| compound | space group | system | functional | remark | result | experiment |
|---|---|---|---|---|---|---|
| MgPtIrO6 | #163 | - | r2SCAN | - | shear modulus 65.2 GPa; Young's modulus 168 GPa; Poisson ratio 0.29; density 8.43 g/cm³; hydrostatic bulk modulus 123 GPa; universal anisotropy index 0.63 | - |
| Sn3PbF12 | #123 | - | vdW-DF | doubtful: it includes the strain energy of another functional's geometry | energy of mixing from SnF3 and PbF3 in the Fm-3m structure -16.02 meV/atom | - |
| Ti3Co2 | #123 | (110) surface, 8.3-Å-thick slab | MEAM (force field) | - | surface energy 2.60 J/m2 | - |
| lithium nitrate | #167 | free holes | HSE06 + spin-orbit coupling | - | Seebeck coefficient at 900 K (doping 1e+18 per cm³) 912 μV/K; Seebeck coefficient at 900 K (doping 1e+19 per cm³) 714 μV/K; Seebeck coefficient at 900 K (doping 1e+20 per cm³) 515 μV/K; Seebeck coefficient at 900 K (doping 1e+21 per cm³) 316 μV/K | - |
| ScInS3 | Cmc21 | electrons | r2SCAN + spin-orbit coupling | - | highest power factor over relaxation time (300 K) 23 ×10¹⁰ W/(m K² s); highest power factor over relaxation time (600 K) 43 ×10¹⁰ W/(m K² s); highest power factor over relaxation time (900 K) 51 ×10¹⁰ W/(m K² s) | - |
| full-Heusler MnCo2Ge | - | Li substitutional on Ge, on 1 of 8 sublattice sites | r2SCAN+rVV10 | - | density of states within about 0.4 eV of the Fermi level 0.463 states/eV per atom; spin polarisation near the Fermi level 46.60 %; net spin moment of the cell 37.51 μB; largest spin moment on one atom 3.123 μB | - |
| Fe4NiPd3 | #12 | - | r2SCAN + spin-orbit coupling | - | orbital moments (spins along [−0.01 0 1], Ni) 0.065 μB; orbital moments (spins along b, Ni) 0.046 μB | - |
| SrCa2S3 | P-3m1 | - | r2SCAN | without LO-TO splitting | highest zone-center phonon 312 cm-1 | - |
| Mg13Ga3 | #38 | - | r2SCAN | - | electrons per atom (filled shells, Ga 4s) 1.7; band centre from the Fermi level (filled shells, Ga 4s) -6.11 eV; electrons per atom (filled shells, Ga 4p) 3.4; band centre from the Fermi level (filled shells, Ga 4p) -2.72 eV | - |
| VNbWP3 | #146 | - | MACE-MPA-0 (machine-learned potential) | - | highest zone-centre vibration of the computed cell 381.2 cm⁻¹ | - |
| TiIn2C | #63 | - | r2SCAN | - | volume 18.3 Å³/atom | - |
| ZnTe | P63/mmc | at 4 GPa | PBEsol | - | volume 25.7 Å³/atom | ZnTe (F-43m) at ambient pressure: volume 28.22 Å³/atom (diffraction) |
| CsRbCaCl4 | #107 | (100) surface, 8.0-Å-thick slab | r2SCAN | - | surface electron affinity 0.96 eV | - |
| holmium oxysulfate | #15 | - | r2SCAN | - | density 7.32 g/cm³; energy above competing phases -51 meV/atom | - |
| Al6B | #164 | - | r2SCAN | - | volume 14.6 Å³/atom | - |
| BiScUO6 | #163 | Sc 2p3/2 core level | HSE06 | - | binding energy from the valence band top 398.47 eV | - |